Computed values

Task: estimate the r²SCAN+rVV10 shifted to the HSE06 gap result for AsOCl (C2).
Answer: RI (long-wavelength limit) 1.90, clamped-ion dielectric permittivity ε(∞) 3.62, real refractive index (589 nm) 1.95, long-wavelength birefringence 0.267, refractive-index anisotropy at 589 nm 0.307 and Abbe value 26

Q: What does DFT (LDA) give for tetradymite (Bi2Te2S) (-3% strain along [11-20], no Poisson relaxation)?
A: The total energy per atom referenced to zero strain is 8.188 meV/atom and the axial stress under uniaxial loading (tensile positive) is -2.997 GPa.

Q: What does r²SCAN+rVV10 give for amorphous 29.2B2O3·24.6Al2O3·46.2SiO2 (remark: a learned potential made the glass)?
A: The density (d) is 2.237 g/cm3, the modulus of elasticity in tension is 56.040 GPa, the mean cationic coordination number ⟨CN⟩ is 3.709, the average bond length is 1.606 Å and the ΔE_form is -2.845 eV per atom.

Q: What does r²SCAN+U shifted to the HSE06 gap give for MnBiO4 (#88)?
A: The n⊥c (λ = 589 nm) is 3.35 and the refractive index for 589 nm light polarised parallel to the c-axis is 2.86.

Task: estimate the r²SCAN+rVV10 with HSE06 band edges result for the Rb2PtS2(011)/trigonal La2O3(01-11) heterojunction, coincidence cell 2.
Answer: valence band lineup (film measured from the substrate) 1.97 eV and conduction band lineup (film measured from the substrate) -0.894 eV

Task: estimate the DFT (LDA) result for Mo2SeTe3 (#6) (-3% [100] uniaxial strain).
Answer: average DOS within approximately ±0.2 eV of the Fermi level 0.271 states/eV per atom, total energy per atom referenced to zero strain 6.593 meV/atom and axial stress under uniaxial loading (tensile positive) -3.207 GPa

Task: estimate the DFT-HSE06 result for H_{i} in a-La20Al20O60 (remark: this method failed its lab check; a learned potential made the glass).
Answer: standard deviation of the (+1/0) charge transition level above the VBM across sites 0.28 eV, standard deviation of the (0/-1) charge transition level above the VBM across sites 0.81 eV and standard deviation of the (+1/-1) charge transition level above the VBM across sites 0.39 eV

Q: What does r²SCAN+rVV10 give for CaSO4(010) grown on ZrGeO4(001)?
A: The W_sep is 0.701 J/m2, the shortest distance across the interface is 2.50 Å and the interface dipole is -0.421 eV.

Q: What does DFT-r2SCAN give for Cu2CeLaO2Te2 (#99)?
A: The per-atom electron population of the occupied La(5d) states is 1.3, the centroid of the occupied La 5d PDOS (E_VBM = 0) is -4.76 eV, the per-atom electron population of the occupied La(4f) states is 0.2, the centroid of the occupied La 4f PDOS (E_VBM = 0) is -3.77 eV, the per-atom electron population of the occupied Ce(5d) states is 1.3 and the centroid of the occupied Ce 5d PDOS (E_VBM = 0) is -4.66 eV.

Q: What does r²SCAN+U give for the (100) surface of MgV3O7 (Pnma) (ending in Mg over 2 O, O and 2 V)?
A: The energy of occupied surface states above the valence band maximum is 0.28 eV, the surface LUMO depth below the bulk conduction band minimum is 0.42 eV and the isotropic surface stress f (tensile positive) is -1.2 N/m.

Task: estimate the DFT-HSE06 result for MgFr2H4 (#139).
Answer: calculated smallest direct gap 3.88 eV, calculated electronic band gap Eg with SOC included 3.64 eV and calculated lowest direct bandgap including spin-orbit interaction 3.85 eV

Task: estimate the DFT-HSE06 result for NiPd3Mn4 (#139).
Answer: average DOS within approximately ±0.2 eV of the Fermi level 0.235 states/eV per atom, spin polarization around the Fermi energy -4.70 % and maximum local spin moment 4.252 μ_B

Q: What does revPBE give for Fe2MgO4 (#74)?
A: The volume per atom is 10.8 Å^3/atom.
Experiment gives Fe2MgO4 (P4122) a volume of 9.98 Å³/atom (diffraction).

Q: What does DFT-HSE06 give for SnMgO3 (#11) (-0.8% [010] uniaxial strain) (remark: without LO-TO splitting)?
A: The maximum zone-center phonon frequency (no LO-TO splitting) is 733 1/cm.

Q: What does DFT (LDA) give for Zr2TeSe (#187)?
A: The calculated electronic band gap is 0.00 eV.

Task: estimate the DFT-r2SCAN result for V4Nb2Ge3C3 (#15).
Answer: ⟨V_Bader⟩(Nb) 12.6 Å^3, ⟨V_Bader⟩(V) 9.1 Å^3, ⟨V_Bader⟩(Ge) 18.7 Å^3 and ⟨V_Bader⟩(C) 11.1 Å^3

Q: What does DFT-HSE06 give for Zr3O3N2 (Cm)?
A: The clamped-ion dielectric permittivity ε(∞) is 5.02, the RI is 2.24, the Δn is 0.217, the below-gap reflectance is 0.147 and the optical polarizability is 15.6 Å³ per formula unit.

Q: What does RPA+ on HSE06's orbitals give for N migration by the interstitial mechanism in CaF2 (fluorite-type, charge +1, unpaired electrons: 2) (remark: this method missed its lab check)?
A: The 3D migration barrier is 0.77 eV.

Task: estimate the DFT-r2SCAN result for GaPd2CaSi (#129).
Answer: per-atom electron population of the occupied Pd(4d) states 9.3, centroid of the occupied Pd 4d PDOS (EF = 0) -3.85 eV, per-atom electron population of the occupied Ga(4s) states 1.2, centroid of the occupied Ga 4s PDOS (EF = 0) -6.47 eV, per-atom electron population of the occupied Ga(4p) states 2.3 and centroid of the occupied Ga 4p PDOS (EF = 0) -3.08 eV

Task: estimate the DFT-HSE06 result for Ti2SrO5 (#63).
Answer: calculated smallest direct gap 3.94 eV and calculated electronic band gap Eg with SOC included 3.92 eV

Task: estimate the DFT-r2SCAN result for Gd4CaON4 (#87).
Answer: mn* parallel to the (001) plane 0.33 m₀ and electron effective mass along c 0.18 m₀

Task: estimate the DFT-r2SCAN result for IrCeSi3 (#107).
Answer: ⟨V_Bader⟩(Ce) 19.3 Å^3, ⟨V_Bader⟩(Ir) 25.0 Å^3 and ⟨V_Bader⟩(Si) 14.6 Å^3

Q: What does DFT-r2SCAN give for InAgPdPt (#47)?
A: The lowest zone-centre optic mode frequency (negative when imaginary) is 91.82 1/cm, the λe-ph is 0.160 and the conduction-electron mean free path at room temperature is 23.83 nm.

Task: estimate the DFT-r2SCAN result for In3AgY3 (#12).
Answer: volume per atom 26.4 Å^3/atom

Task: estimate the r²SCAN+SOC result for positive charge carriers (holes) in NiN2Se2 (#12) (remark: The undoped crystal's own electrons and holes change the coefficient by 10 μV/K or more up to 10²⁰ per cm³ at 300 K, up to 10²⁰ at 600 K and up to 10²⁰ at 900 K, and the second set's often at heavier doping and lower temperature too. Those values, of which some even have their sign reversed, hang on the gap, and on giving electrons and holes the same relaxation time. r2SCAN usually makes a gap too narrow. HSE06 gives these bands a gap of 0.30 eV).
Answer: maximum S²σ/τ at room temperature 2.9 ×10¹⁰ W/(m K² s), maximum S²σ/τ at 600 K 5.5 ×10¹⁰ W/(m K² s) and maximum S²σ/τ at 900 K 8.5 ×10¹⁰ W/(m K² s)

Q: What does r²SCAN with HSE06 band edges give for N on S's site in monoclinic Cu2GeS3 (Cc) (site 4a at 0.38 0.08 0.13)?
A: The acceptor level (0/-) above Ev is 0.06 eV and the acceptor level (0/-) below Ec is 1.14 eV.

Task: estimate the r²SCAN+SOC result for C24H16Cu2FeI4N8 (P-1).
Answer: spin splitting of the valence band 0.00 meV, linear-in-k valence-band spin-splitting parameter 0.00 eV Å, spin splitting ΔCB 0.00 meV and conduction band spin splitting parameter αc 0.00 eV Å

Q: What does r²SCAN+rVV10 give for Al2CaSr2Sb4 (#12)?
A: The DOS at the Fermi level is 0.025 per eV per atom.

Task: estimate the r²SCAN+rVV10 result for VHg2RbBr8 (#2).
Answer: net magnetization 0.00 Bohr magnetons per atom

Q: What does DFT-HSE06 give for C13H20BrNO2 (P-1)?
A: The calculated electronic band gap is 3.95 eV.

Q: What does DFT-r2SCAN give for Y6C2O3N (#12)?
A: The per-atom electron population of the occupied N(2p) states is 4.2 and the centroid of the occupied N 2p PDOS (EF = 0) is -3.56 eV.

Task: estimate the DFT-r2SCAN result for Au2V (#71) (600 K) (remark: metallic, and in good metals electrons carry most of the heat; by PBEsol, their part is 18 W/(m K) at 300 K; the lattice part leaves out scattering by electrons, so may be too high).
Answer: κ_lat 3.1 W m-1 K-1, κ_lat without phonon-isotope scattering 3.1 W m-1 K-1, lattice thermal conductivity at a crystallite size of 100 nm 2.5 W m-1 K-1, lattice contribution to the thermal diffusivity 1.2 mm²/s, volumetric heat capacity at constant volume 2.46 MJ/(m³ K) and anharmonic phonon linewidth as a percentage of phonon frequency (weighted by heat capacity) 2.6